First-principles data

ZrRu₃C(110) (space group Pm3̄m, No. 221), a half layer of Ru termination above ZrRuC / r²SCAN / tensile surface stress averaged over directions: 2.7 N/m
CaCdZnO3 (space group P21/m) / PET-OMAD-S (machine-learned potential) / shear modulus (Hill average): 51.04 GPa / Young's modulus (Hill average): 136.3 GPa / Poisson's ratio (Hill average): 0.336 / longitudinal speed of sound in a polycrystal: 5.783 km/s / transverse speed of sound in a polycrystal: 2.876 km/s / elastic Debye temperature: 420.6 K
pseudobrookite-type cobalt dititanate / r2SCAN+U / nearest neighbours (Ti–O): 1.81 Å / nearest neighbours (Co–O): 1.98 Å
SrGe₆N₈ (space group Imm2, No. 44) / r2SCAN shifted to the HSE06 gap / onset of direct absorption at 1 per μm: 4.56 eV / calculated onset above band gap: 0.38 eV / onset of direct absorption at 10 per μm: 4.73 eV / direct absorption at 589 nm: 0.00 per μm / efficiency of an ideal solar cell 0.5 μm thick by direct absorption: 0.0 %
Co2TaTe3 (space group P21/m) / HSE / calculated band gap: 0.00 eV
Ti₂Mn₃Al (space group P6₃/mmc, No. 194), double counting: fixed, bands: pbesol, kelvin: 600 / PBEsol+DMFT at 600 K with a fixed double counting, paramagnetic / paramagnet's gap by DMFT: 0.0 eV / mass enhancement by DMFT: 1.93 / electronic heat capacity coefficient γ by DMFT, per formula unit: 25.2 mJ/(mol K²) / paramagnet's largest lasting local moment along one axis by DMFT: 0.94 μB / largest instantaneous local moment along one axis by DMFT: 2.31 μB
Ba₂CoH₆ (space group Fm3̄m, No. 225) / r²SCAN / density: 4.66 g/cm³ / energy above competing phases: -27 meV/atom / cohesive energy: 3.09 eV/atom / states at Fermi level: 0.14 per eV per atom
CaV(CO₃)₂ (space group R3̄, No. 148), at T = 600 K / r2SCAN+U / lattice thermal conductivity within one 100 nm grain (a): 3.3 W/(m K) / lattice thermal conductivity within one 100 nm grain (b): 3.3 W/(m K) / lattice thermal conductivity within one 100 nm grain (c): 2.6 W/(m K)
IrRh₃ (space group Pm3̄m, No. 221) / PET-OMat-S (machine-learned potential) / longitudinal speed of sound in a polycrystal: 5.713 km/s / transverse speed of sound in a polycrystal: 3.291 km/s / elastic Debye temperature: 449.9 K
a-SrTiO₃, oxygen vacancy defect (Vac_O), site-averaged, E_F − E_VBM = 0, O₂ molecules as the reservoir / HSE (remark: this method failed its lab check; a learned potential made the glass) / formation energy (charge +2): -2.55 eV / formation energy (charge +1): 1.15 eV
lithium hydroxide (LiOH) (space group P4/nmm, No. 129) / revPBE (remark: it relaxed far from the starting structure) / volume: 12.1 Å³/atom [experiment: volume = 9.08 Å³/atom (diffraction)]
Na₂PtH₂F₈ (space group C2/m, No. 12) / r²SCAN / quadrupole coupling size (H): 0.234 MHz / highest NQR line (H): 0.176 MHz
Ba₂AgOsO₆ (space group I4/m, No. 87) / r2SCAN shifted to the HSE06 gap / calculated onset above band gap: 0.02 eV / onset of direct absorption at 10 per μm: 1.24 eV / direct absorption at 589 nm: 29 per μm / efficiency of an ideal solar cell 0.5 μm thick by direct absorption: 32.3 %
HoIr₂(100) (space group Fd3̄m, No. 227), a half layer of Ir termination above Ho / r²SCAN / surface energy: 2.22 J/m2
Au₂CdI₄ (space group P4̄2m, No. 111) / HSE / density: 6.334 g/cm³ / mean distance to the nearest neighbour: 2.811 Å / lattice constant a: 6.515 Å / lattice constant c: 6.263 Å / mean distance from the Au site to its 4 nearest neighbours: 2.809 Å
ordered Mg₀.₂₅Hg₀.₇₅Te (space group P4̄3m, No. 215), magnesium-on-mercury antisite (Mg_Hg), growth conditions giving the lowest defect formation energy / r2SCAN+rVV10 with HSE06 band edges / formation energy with Fermi level in mid gap: 0.03 eV